We ran DFT-r2SCAN on BaNb2O6 (space group C2/m) (at 300 K) and found that its frequency below which heat is carried in 100 nm grains (50%) is 97 cm-1 and its frequency below which heat is carried in 100 nm grains (90%) is 515 cm-1.
We ran DFT-r2SCAN on Pd2CaF11 (space group I4/mcm) and found that its magnetisation is 0.059 T and its spin polarisation at Fermi level is -94 %.
When PdLi8O6 (space group R-3) is calculated with DFT-r2SCAN, the formation energy is -1.76 eV/atom.
We ran r2SCAN+rVV10 on C8H12Br4CuN6 (space group P2_1/c) and found that its hole mass (at 11° from [10−1]) is 7.7 m_e and its hole mass (at 12° from [101]) is 20 m_e.
We ran B3LYP on FeHoO3 (space group Pnma) and found that its static dielectric constant is 31.2.
When interstitial H in AgZnGaS3 (space group Cm) is calculated with DFT-HSE06, the transition level above valence band (+1/-1) is 1.68 eV and the transition level below conduction band (+1/-1) is 0.26 eV.
When Ga2Pd5YLa (space group P4/mmm) is calculated with DFT-r2SCAN, the unscreened plasma energy of free electrons is 4.24 eV, the least unscreened plasma energy over polarisations is 3.89 eV, the lowest plasmon is 11.20 eV, the plasmonic quality −ε1/ε2 at 633 nm is 0.21, the sunlight absorbed by an opaque piece is 42 % and the daylight through a 10 nm film is 29 %.
We ran DFT-r2SCAN on Sn2La4N (space group P2_1/m) and found that its electrons per atom (filled shells, Sn 5p) is 3.1, its band centre from the Fermi level (filled shells, Sn 5p) is -1.49 eV, its electrons per atom (filled shells, N 2p) is 3.7 and its band centre from the Fermi level (filled shells, N 2p) is -3.59 eV.
When Ba8La (space group I4/mmm) is calculated with r2SCAN+SOC, the density of states within about 0.4 eV of the Fermi level is 1.777 states/eV per atom.
We ran revPBE on rock-salt CaS (space group Fm-3m) and found that its electronic permittivity is 4.85.
We ran DFT-r2SCAN on Al2Ag2GeO6 (space group C2/m) and found that its elastic constant (C46) is -1.0 GPa.
We ran r2SCAN with HSE06 band edges on interstitial H in La3InO6 (space group Cmc21) (in the growth that favours it most) and found that its formation energy with Fermi level in mid gap is 0.22 eV.
When the (0 1 1) surface of Fe2MgO4 (space group Imma) (half a plane of Mg termination above Fe, from the bulk band edges) is calculated with r2SCAN+U, the surface electron affinity is 2.42 eV.
When Pt4Hf3Si4 (space group Immm) is calculated with DFT-r2SCAN, the interband ε2 (0.5 eV) is 66, the interband ε2 (0.75 eV) is 33, the interband ε2 (1 eV) is 23, the interband ε2 (1.25 eV) is 20, the interband ε2 (1.5 eV) is 21 and the interband ε2 (2 eV) is 19.
When RuVSrAs2 (space group I-4m2) is calculated with DFT-r2SCAN, the field gradient Vzz (As) is 5.58 ×10²¹ V/m², the field gradient's asymmetry (As) is 0.56, the quadrupole coupling size (As) is 42.0 MHz and the highest NQR line (As) is 22.1 MHz.
We ran DFT-PBEsol on the (0 0 1) surface of Sn2PdMg2 (space group I4_1/amd) (thickness t = 14.7 Å) and found that its density of states within about 0.2 eV of the Fermi level is 0.426 states/eV per atom.
When CaSb2O4 (space group P4_2/mbc) is calculated with DFT-r2SCAN, the electron mass (in the ab plane) is 0.87 m_e and the electron mass (along c) is 1.2 m_e.
We ran DFT-r2SCAN on a (110)-cut slab of AlGaPtSc (~12 Å thick, indexed on the ordered crystal's axes, outermost Sc replaced by Zr) and found that its work function is 3.48 eV.
We ran DFT-HSE06 on Ni2ZrHfGe2 (space group Pmn2_1) and found that its density of states within about 0.4 eV of the Fermi level is 0.196 states/eV per atom.
We ran DFT-r2SCAN on Co3Mg2P (space group R-3m) and found that its absorption of a small sphere in water (400 to 700 nm) is 18 μm²/μm³ and its absorption of a small sphere in water (700 to 1350 nm) is 3.6 μm²/μm³.
We ran DFT-r2SCAN on SnSr6O8 (space group Fm-3m) and found that its nearest neighbours (Sn–O) is 2.13 Å and its nearest neighbours (Sr–O) is 2.53 Å.
We ran r2SCAN with spin–orbit coupling on AuCaP (space group P6_3/mmc) (remark: The undoped crystal's own electrons and holes change the coefficient by 10 μV/K or more up to 10²⁰ per cm³ at 300 K, up to 10²⁰ at 600 K and up to 10²⁰ at 900 K, and the second set's often at heavier doping and lower temperature too. Those values, of which some even have their sign reversed, hang on the overlap, and on giving electrons and holes the same relaxation time. r2SCAN can close a real gap) and found that its undoped Seebeck coefficient (a, 300 K) is 2 μV/K, its undoped Seebeck coefficient (a, 600 K) is -16 μV/K, its undoped Seebeck coefficient (a, 900 K) is -17 μV/K, its undoped Seebeck coefficient (c, 300 K) is -98 μV/K, its undoped Seebeck coefficient (c, 600 K) is -158 μV/K and its undoped Seebeck coefficient (c, 900 K) is -193 μV/K.
When InBNP (space group Pmc2_1) is calculated with DFT-r2SCAN, the theoretical band gap is 0.00 eV.
We ran r2SCAN+D3(BJ)-ATM on AgAlS2 (space group R-3m) and found that its volume is 19.4 Å³/atom. In the lab, AgAlS2 (P3m1) shows a volume of 18.14 Å³/atom (diffraction).
We ran r2SCAN+rVV10 with HSE06 band edges on the point defect Li_Zn in Sn2Zn2As3P (space group C2) (Δμ at the growth limit of lowest defect ΔHf) and found that its formation energy with Fermi level at valence band top (charge 0) is 0.87 eV and its formation energy with Fermi level at valence band top (charge -1) is 0.89 eV.
When VAg2LiO4 (space group I-4) is calculated with DFT-r2SCAN (remark: without LO-TO splitting), the highest zone-center phonon frequency is 810 cm-1.
We ran r2SCAN with the coupling to phonons on ScTiN2 (space group I41/amd) (spin-orbit: if heavy) and found that its Sommerfeld coefficient γ in r2SCAN, with any correction for spin-orbit coupling is 4.89 mJ/(mol K²).
We ran DFT-r2SCAN on KVO2(SeO4)·3H2O (space group P21) and found that its bulk modulus is 31 GPa.
When Ti3GeC2 (space group P6_3/mmc) is calculated with DFT-r2SCAN, the permittivity at 633 nm (ε1) is 3.9 and the permittivity at 633 nm (ε2) is 20.
When CrRuRh2 (space group I4/mmm) is calculated with DFT-r2SCAN, the quadrupole coupling size (Ru) is 4.92 MHz, the highest NQR line (Ru) is 1.48 MHz, the field gradient Vzz (Rh) is 1.51 ×10²¹ V/m² and the field gradient's asymmetry (Rh) is 0.00.
When Sn3GeO8 (space group P3_221) is calculated with G0W0 with spin-orbit coupling, the theoretical band gap is 4.56 eV.
When BeS (space group R3m) is calculated with DFT-r2SCAN (remark: signs depend on the cell's orientation), the second-harmonic coefficient (d33) is 3.22 pm/V, the second-harmonic coefficient (d22) is 1.74 pm/V and the second-harmonic coefficient (d31) is -1.49 pm/V.